Calculated properties

compound  space group  system  method  result  lab value
face-centered cubic Zr  -  -  PBE  atomic volume 23.2 Å³/atom  Zr (Im-3m): volume = 23.72 Å³/atom (diffraction)
wurtzite ZnSe  -  -  PW91  ΔEf -0.72 eV/atom  ZnSe (F-43m): formation enthalpy = -163 kJ/mol, or -0.8447 eV/atom (298 K)
CuRuMo2  P4mm, no. 99  -  PBEsol  incompressibility 264 GPa  -
KMgP  P4/nmm  -  r2SCAN, with polar phonons by Feynman's polaron  Fröhlich polaron mass for electrons 0.278 mₑ; phonon-renormalized hole mass (Fröhlich polaron) 1.661 mₑ  -
Y2Sc2InGa2N7  Imm2  +2% biaxial strain in the (010) plane  MACE-MPA-0 (machine-learned potential)  atomic volume 12.5 Å³/atom  -
B2CN2  P3m1, no. 156  -  HSE06  theoretical smallest direct band-gap energy Eg,dir 0.12 eV  -
TiLi2K2Se4  C222, no. 21  -  r²SCAN  theoretical band gap 1.86 eV  -
Ni2MgSi  Fm-3m, no. 225  -  r²SCAN  ρ 6.00 g/cc; formation energy with respect to competing phases 139 meV per atom; cohesive energy 4.29 eV/atom; total density of states (TDOS) at EF 0.47 per eV per atom  -
FeSi-type BeAu  -  -  r²SCAN  total solar absorptance of a smooth, flat surface 34 %; quasi-static Q_LSPR (−ε1/ε2) at 633 nm 0.77; reflectance at 633 nm 69 %; T_vis (daylight, 10 nm thick film) 30 %; variation of reflectance R with polarisation at 633 nm 0 points; second-highest principal plasma energy divided by the highest 1  -
GaAgTe2  Aem2, no. 39  -  PBE+D3(BJ)  ΔEf -0.16 eV/atom  GaAgTe2 (I-42d): formation enthalpy = -119.6 kJ/mol (298 K, EMF)
TiCuS2  R3m, no. 160  -  PBEsol with the coupling to phonons  electronic specific heat coefficient γ 7.86 mJ/(mol K²)  -
Hg2Ba  P6/mmm, no. 191  -  r²SCAN  atomic volume 32.2 Å³/atom  -